{"compound": "potassium protactinium fluoride K2PaF7", "space_group": "C2/c", "method": "r2SCAN meta-GGA", "nearest-neighbour bond length d(Pa–F) [angstrom]": 2.16, "nearest-neighbour bond length d(K–F) [angstrom]": 2.64}
{"compound": "holmium manganese boride HoMnB4", "space_group": "Pbam", "method": "r2SCAN meta-GGA", "shear modulus [GPa]": 200, "Young's modulus of elasticity [GPa]": 446, "Poisson ratio": 0.12, "mass density [g/cm³]": 7.62, "bulk modulus under hydrostatic loading [GPa]": 192, "universal anisotropic index": 0.14}
{"compound": "rubidium sodium iridium bromide Rb2NaIrBr6", "space_group": "P-3m1", "method": "r2SCAN+rVV10 shifted to the HSE06 gap", "static refractive index n(0)": 1.86, "electronic part of the relative permittivity (ε_el)": 3.46, "real refractive index (589 nm)": 1.91, "long-wavelength birefringence": 0.020, "birefringence Δn at 589 nm": 0.025, "Abbe number": 21}
{"compound": "barium copper thorium sulfide Ba2Cu2ThS5", "space_group": "C2/m", "method": "r2SCAN meta-GGA", "m*_DOS (electrons) [m_0]": 0.67, "N_C (300 K) [per cm³]": 1.4e+19, "energy offset of the second conduction band from the first [eV]": 0.80, "m_h [m_0]": 1.4, "valence band DOS mass [m_0]": 1.7, "hole effective density of states (Nv) at 300 K [per cm³]": 5.6e+19}
{"compound": "bismuth tungsten oxide Bi2WO6", "space_group": "Aea2", "method": "the RPA on the bulk modulus (on r2SCAN's orbitals)", "bulk modulus in the random-phase approximation [GPa]": 75.3}
{"compound": "strontium calcium molybdenum nitride Sr2CaMoN4", "space_group": "Pmn2_1", "method": "HSE06 hybrid DFT", "calculated smallest direct gap [eV]": 3.15, "calculated E_g (with SOC) [eV]": 3.12}
{"compound": "orthorhombic CaTiO3", "space_group": "Pnma", "system": "Li on Ca's site", "method": "DD-RSH-CAM", "remark": "By its imaginary polar vibration the perfect crystal would distort at 0 K, and these numbers are for the undistorted form", "ε(+1/+2) − E_v [eV]": 1.42, "E_c − ε(+1/+2) [eV]": 3.52, "ε(-1/+1) − E_v [eV]": 1.52, "E_c − ε(-1/+1) [eV]": 3.42}
{"compound": "NaTlP2O6", "space_group": "C2/c", "method": "r2SCAN meta-GGA", "main component V_zz of the EFG tensor at P [×10²¹ V/m²]": -8.81, "asymmetry parameter η of the P EFG tensor": 0.51}
{"compound": "monoclinic HfO2", "space_group": "P21/c", "system": "Ca on Hf's site next to Ca on Hf's site", "method": "HSE06 hybrid DFT", "metastable ε(-4/-3) − E_v [eV]": 1.65, "metastable E_c − ε(-4/-3) [eV]": 4.03}
{"compound": "Si (100) with a TiSi overlayer, with Ge segregated at the interface", "method": "r2SCAN meta-GGA", "interface energy [J m-2]": 1.54}
{"compound": "Sr2Ag3Ga intermetallic", "space_group": "Pmm2", "method": "r2SCAN meta-GGA", "remark": "metallic, and in good metals electrons carry most of the heat", "B/G ratio": 2.80, "longitudinal elastic wave velocity (v_l) [km s⁻¹]": 3.21, "shear-wave speed c_s [km s⁻¹]": 1.58, "mean sound speed [km s⁻¹]": 1.77, "Θ_D [K]": 177, "theoretical minimum κ_L [W/(m K)]": 0.40}
{"compound": "TiCu2Al", "space_group": "Fm-3m", "system": "+2.4% biaxial strain in the (111) plane", "method": "r2SCAN meta-GGA", "unit-cell edge length a [angstrom]": 6.059, "mass density [g/cm³]": 6.036, "nearest-neighbor distance averaged over all atoms [angstrom]": 2.556, "minimum distance from Ti to its nearest neighbors [angstrom]": 2.579, "d_max from Ti to its first coordination shell [angstrom]": 2.638, "strain perpendicular to the (111) plane [%]": -1.048, "measured": "unstrained TiCu2Al (Fm-3m): a = 6.024 Å"}
{"compound": "Hf2Ru5GeB2", "space_group": "P4/mbm", "method": "r2SCAN meta-GGA", "5d-projected local density of states at the Fermi level per eV per hafnium atom": 0.28, "4d-projected local density of states at the Fermi level per eV per ruthenium atom": 0.46, "4s-projected local density of states at the Fermi level per eV per germanium atom": 0.006, "4p-projected local density of states at the Fermi level per eV per germanium atom": 0.11, "2p-projected local density of states at the Fermi level per eV per boron atom": 0.071}
{"compound": "monolayer BiOCl on Pt(111)", "method": "r2SCAN+rVV10", "energy per unit area to separate the interface into unrelaxed slabs [J m-2]": 0.460, "equilibrium interlayer distance d_eq [angstrom]": 2.94, "contact work function [eV]": 5.87, "vacuum level shift on adding the 2D layer [eV]": -0.661}
{"compound": "strontium gallium phosphide Sr3GaP3", "space_group": "Pnma", "method": "r2SCAN+rVV10 shifted to the HSE06 gap", "static refractive index n(0)": 2.86, "electronic part of the relative permittivity (ε_el)": 8.16, "real refractive index (589 nm)": 3.17, "long-wavelength birefringence": 0.108, "birefringence Δn at 589 nm": 0.144, "lowest photon energy with direct absorption coefficient α_dir ≥ 1 μm⁻¹ [eV]": 1.52}
{"compound": "BaMg2PtSi", "space_group": "I4mm", "method": "r2SCAN meta-GGA", "Im ε_inter at ħω = 3 eV": 12, "Im ε_inter at ħω = 5 eV": 4.6}
{"compound": "barium nickel nitride BaNiN", "space_group": "P4_2/mmc", "method": "DFT (PBEsol)", "shear modulus [GPa]": 43, "Young's modulus of elasticity [GPa]": 113}
{"compound": "Pb2Cd2SSe3", "space_group": "R3m", "method": "r2SCAN meta-GGA", "atomic volume [Å^3/atom]": 32.4}
{"compound": "Ti2VIn intermetallic", "space_group": "P4/mmm", "method": "r2SCAN meta-GGA", "R(450 nm) [%]": 53, "R(550 nm) [%]": 53, "R(633 nm) [%]": 48, "R(650 nm) [%]": 48}
{"compound": "francium iridium fluoride Fr2IrF6", "space_group": "I4/mmm", "method": "r2SCAN meta-GGA", "nearest-neighbour bond length d(Ir–F) [angstrom]": 1.93, "nearest-neighbour bond length d(Fr–F) [angstrom]": 3.23}
{"compound": "iron rhodium antimonide Fe3RhSb8", "space_group": "P2/m", "method": "r2SCAN meta-GGA", "calculated band-gap energy [eV]": 0.00}
{"compound": "Ba3Hf2TiO9", "space_group": "P-3m1", "system": "at 300 K", "method": "r2SCAN meta-GGA", "cubic anharmonicity of the forces at classical thermal amplitudes as a percentage of the harmonic term": 13, "four-phonon percentage of the total scattering rate of heat-carrying phonons": 9, "100 × κ_C/(κ_P + κ_C)": 9}
{"compound": "SiO2 (01-11) (P3_221)/CdS (110) (F-43m) stack", "method": "r2SCAN+rVV10 with HSE06 band edges", "valence-band edge of SiO2 above that of CdS [eV]": -2.22, "conduction-band edge of SiO2 above that of CdS [eV]": 3.53}
{"compound": "sodium lithium tungsten oxide NaLiWO4", "space_group": "P4_122", "method": "DD-r2SCANH with spin-orbit coupling", "calculated band-gap energy [eV]": 8.51}
{"compound": "Ba2Pd3PtIn4 intermetallic", "space_group": "P-4m2", "method": "r2SCAN meta-GGA", "electron occupation of the 5p subshell per barium atom": 5.9, "centre of gravity of the occupied Ba 5p states with respect to the Fermi energy [eV]": -13.61, "electron occupation of the 4d subshell per palladium atom": 9.4, "centre of gravity of the occupied Pd 4d states with respect to the Fermi energy [eV]": -2.90, "electron occupation of the 5d subshell per platinum atom": 9.2, "centre of gravity of the occupied Pt 5d states with respect to the Fermi energy [eV]": -2.94}
{"compound": "calcium iridium gold carbide Ca2IrAuC", "space_group": "P4/mmm", "method": "r2SCAN meta-GGA", "ρλ along the worst axis [×10⁻¹⁶ Ω m²]": 53.8}
{"compound": "LuNiGa intermetallic", "space_group": "Pnma", "method": "r2SCAN meta-GGA", "electron occupation of the 5d subshell per lutetium atom": 2.2, "centre of gravity of the occupied Lu 5d states with respect to the Fermi energy [eV]": -2.68, "electron occupation of the 4f subshell per lutetium atom": 14, "centre of gravity of the occupied Lu 4f states with respect to the Fermi energy [eV]": -4.71, "electron occupation of the 3d subshell per nickel atom": 8.8, "centre of gravity of the occupied Ni 3d states with respect to the Fermi energy [eV]": -1.92}
{"compound": "PbC12N4H10Br2", "space_group": "P-1", "system": "C vacancy, Wyckoff 2i, x = 0.09, y = 0.31, z = 0.88, at equilibrium with the decomposition phases", "method": "r2SCAN+rVV10 with HSE06 band edges", "remark": "From another starting structure this defect rearranged the whole cell, so a lower form exists, its energies are upper limits, and its levels may be wrong; Its formation energy is below zero at every Fermi level, so either the crystal takes up this defect in bulk, or a competing phase that would limit it isn't listed", "formation energy in the 0 charge state with the Fermi level at the valence band maximum [eV]": -0.16}
{"compound": "Ca10(AsO4)6S", "space_group": "P-3", "method": "r2SCAN+SOC", "spin splitting of the valence band [meV]": 0.00, "valence-band linear Rashba/Dresselhaus spin-splitting coefficient [eV Å]": 0.00, "CB spin splitting [meV]": 0.00, "conduction band spin splitting parameter α_c [eV Å]": 0.00}
{"compound": "ScPdCuIn intermetallic", "space_group": "F-43m", "method": "r2SCAN meta-GGA", "bare intraband plasma frequency ħω_p [eV]": 5.13, "lowest bulk plasmon energy [eV]": 12.63, "plasmonic figure of merit −ε′/ε″ at 633 nm": 0.96, "solar absorptance α_s (opaque) [%]": 41, "visible light transmission (VLT) through a 10 nm film [%]": 50, "interband ε_2 averaged over 800–2500 nm": 29}
{"compound": "CoV3Sb2(PO4)6", "space_group": "P1", "method": "r2SCAN+U", "m*_DOS (electrons) [m_0]": 14, "N_C (300 K) [per cm³]": 1.3e+21, "gap to the next-higher conduction band in the same spin channel [eV]": 0.04, "energy offset to the CBM of the other spin channel [eV]": 1.02, "m_h [m_0]": 7.4, "valence band DOS mass [m_0]": 3.4}
{"compound": "LaMgSn", "space_group": "P63/mmc", "method": "r2SCAN meta-GGA", "5d-projected local density of states at the Fermi level per eV per lanthanum atom": 1.26, "4f-projected local density of states at the Fermi level per eV per lanthanum atom": 0.12, "5s-projected local density of states at the Fermi level per eV per tin atom": 0.008, "5p-projected local density of states at the Fermi level per eV per tin atom": 0.14}